Simulation summary

Crystal; Space group; Case; Functional; Remark; Result; experiment
Ti2MoRh; P4/mmm; -; DFT (r2SCAN); -; "elastic constant (C11) 297 GPa; elastic constant (C12) 166 GPa; elastic constant (C13) 129 GPa; elastic constant (C33) 342 GPa; elastic constant (C44) 64.5 GPa; elastic constant (C66) 126 GPa"; -
hexagonal BaLaSi4N7; P63mc, no. 186; T = 300 K; DFT (r2SCAN); -; "median free path (heat carriers) 41 nm; median speed (heat carriers) 3.4 km/s; median lifetime (heat carriers) 10 ps"; -
RbSF5; Pnma; -; DFT (r2SCAN); -; "bulk over shear modulus 2.42; longitudinal sound speed 2.81 km/s; transverse sound speed 1.45 km/s; mean sound speed 1.63 km/s; Debye temperature 191 K; minimum lattice thermal conductivity 0.49 W/(m K)"; -
triclinic YZrSe3; P-1, no. 2; -; DFT (PBEsol); -; density of states within about 0.4 eV of the Fermi level 0.450 states/eV per atom; -
GeSi2As3; C2/m; at 600 K; r2SCAN+rVV10; -; "cubic forces at classical thermal displacements percent of harmonic 21; four phonon percent of heat carrying phonons scattering 13; tunnelling percent of conductivity 1"; -
monoclinic Li2CdSnS3Se; Cm, no. 8; -; DFT (PBEsol); -; volume 23 Å³/atom; -
wurtzite ZnO; P63mc; Si on Zn's site; hybrid DFT (HSE06); shallow levels aren't counted; only stable charge 2 e; -
C15H23NO5; P1; -; r2SCAN+rVV10; -; "field gradient Vzz (N) -6.46 ×10²¹ V/m²; field gradient's asymmetry (N) 0.22; quadrupole coupling size (N) 3.19 MHz; highest NQR line (N) 2.57 MHz"; -
Sc6FeSb2; P-62m; -; DFT (r2SCAN); -; volume 22 Å³/atom; volume = 21.81 Å³/atom (diffraction)
orthorhombic BiCoFeO5; Pbam, no. 55; -; r2SCAN+U; -; "mean Bader charge (Bi) 2.17 e; mean Bader charge (Co) 1.56 e; mean Bader charge (Fe) 1.88 e; mean Bader charge (O) -1.12 e"; -
triclinic Li10Zn3Ge4O16; P1, no. 1; -; DFT (r2SCAN); -; "mean Bader charge (Li) 0.89 e; mean Bader charge (Zn) 1.30 e; mean Bader charge (Ge) 2.43 e; mean Bader charge (O) -1.41 e"; -
tetragonal BaAuZn2P; I4mm, no. 107; -; DFT (r2SCAN); -; "electrons per atom (filled shells, Ba 5p) 6.0; band centre from the Fermi level (filled shells, Ba 5p) -13.65 eV; electrons per atom (filled shells, Au 5d) 9.8; band centre from the Fermi level (filled shells, Au 5d) -4.99 eV; electrons per atom (filled shells, Zn 3d) 10; band centre from the Fermi level (filled shells, Zn 3d) -7.58 eV"; -
monoclinic CaMnZnP2; P21/m, no. 11; -; DFT (r2SCAN); -; calculated band gap 0.6 eV; -
monoclinic C12H4Br4O2; P21/c, no. 14; under 4 GPa pressure; r2SCAN+D3(BJ); -; "longest distance from C to its first shell of neighbours 1.460 Å; change in volume -15.06 %"; -
tetragonal Cu4Si; I4/m, no. 87; -; PET-OMAD-S (machine-learned potential); -; bulk modulus 148 GPa; -
orthorhombic AgNiSbS3; P212121, no. 19; point defect V_{Sb}; r2SCAN with HSE06 band edges; -; "zero phonon line (hole capture at charge -2) 1.47 eV; relaxation energy (hole capture at charge -2) 0.43 eV; mean phonon energy (hole capture at charge -2) 18 meV; lower bound on the Huang Rhys factor (hole capture at charge -2) 24.4; classical barrier to nonradiative capture (hole capture at charge -2) 0.62 eV; emission peak if radiative (hole capture at charge -2) 1.04 eV"; -
monoclinic ordered AlSi0.25Ge0.75P; Cm, no. 8; -; DFT (r2SCAN); -; volume 21 Å³/atom; -
Ag2Ga2S3Te; C2; -0.75% biaxial strain in the (010) plane; DFT (PBEsol); -; lowest optical phonon at the zone centre (negative if imaginary) 22.52 cm⁻¹; -
tungsten disilicide (001) [I4/mmm] grown on lead titanate (100) [Pm-3m]; -; -; r2SCAN+rVV10; -; "shortest distance across 1.67 Å; interface dipole 0.86 eV"; -
CaNiIn; Pnma; -; DFT (r2SCAN); -; "mean Bader charge (Ca) 1.33 e; mean Bader charge (Ni) -0.84 e; mean Bader charge (In) -0.49 e"; -
AsSe5; Cm; -; r2SCAN+rVV10; -; "reflectance (450 nm) 47 %; reflectance (550 nm) 42 %; reflectance (633 nm) 43 %; reflectance (650 nm) 42 %"; -
PuICl; P3m1; -; r2SCAN+rVV10; -; "unscreened plasma energy of free electrons 0.88 eV; least unscreened plasma energy over polarisations 0.18 eV; lowest plasmon 12.63 eV; sunlight absorbed by an opaque piece 78 %; daylight through a 10 nm film 85 %; width of hyperbolic range 0.32 eV"; -
tetragonal AgIn5Te8(001) surface; P-42m, no. 111; half a layer of Ag termination above 2 Te, from the bulk band edges; r2SCAN+rVV10; -; surface electron affinity 4.5 eV; -
rhombohedral MgSnTe2; R-3m, no. 166; -; r2SCAN+rVV10; -; resistivity times mean free path along worst axis 900 ×10⁻¹⁶ Ω m²; -
hexagonal Na4Co7O14; P-6, no. 174; -; r2SCAN+U; -; net magnetic moment 0.0 μB/atom; -
monoclinic iron phosphorus trisulfide; C2/m, no. 12; -; BEEF-vdW; -; spin moment of Fe 3.33 μB; ordered moment = 4.52 μB (monoclinic layered, single crystal, for Fe, 2 K, single-crystal neutron diffraction)
monoclinic lithium iron(III) oxide; P2/c, no. 13; -; r2SCANh; -; largest spin moment on one atom 4.022 μB; LiFeO2 (tetragonal, I41/amd): ordered moment = 4.5 μB (for Fe, 77 K)
Sc4RuCo; P4/mmm; +0.5% biaxial strain in the (001) plane; DFT (PBEsol); -; "lattice constant a 3.164 Å; lattice constant c 11.34 Å; density 4.968 g/cm³; mean distance to the nearest neighbour 2.693 Å; shortest distance from Ru to its first shell of neighbours 2.708 Å; longest distance from Ru to its first shell of neighbours 2.708 Å"; -
alpha-NaFeO2-type SrHfN2; R-3m; +1% biaxial strain in the (0001) plane; DFT (PBEsol); -; volume 14 Å³/atom; -
trigonal SrPtF6; P-31c, no. 163; -; r2SCAN shifted to the HSE06 gap; -; "refractive index at long wavelengths 1.57; electronic permittivity 2.47; refractive index at 589 nm 1.59; birefringence at long wavelengths 0.018; birefringence at 589 nm 0.019; Abbe number 52"; -
tetragonal Ca2Ni4GeSb3; P-4m2, no. 115; -; DFT (r2SCAN); -; "field gradient Vzz (Ca) 0.61 ×10²¹ V/m²; field gradient's asymmetry (Ca) 0.46; quadrupole coupling size (Ca) 0.607 MHz; highest NQR line (Ca) 0.127 MHz; field gradient Vzz (Ge) -9.92 ×10²¹ V/m²; field gradient's asymmetry (Ge) 0.00"; -
ScInSnBr6; P312; -; r2SCAN+rVV10 shifted to the HSE06 gap; -; "onset of direct absorption at 1 per μm 3.15 eV; calculated onset above band gap 0.15 eV; onset of direct absorption at 10 per μm 3.28 eV; direct absorption at 589 nm 0.00 per μm; efficiency of an ideal solar cell 0.5 μm thick by direct absorption 2.9 %"; -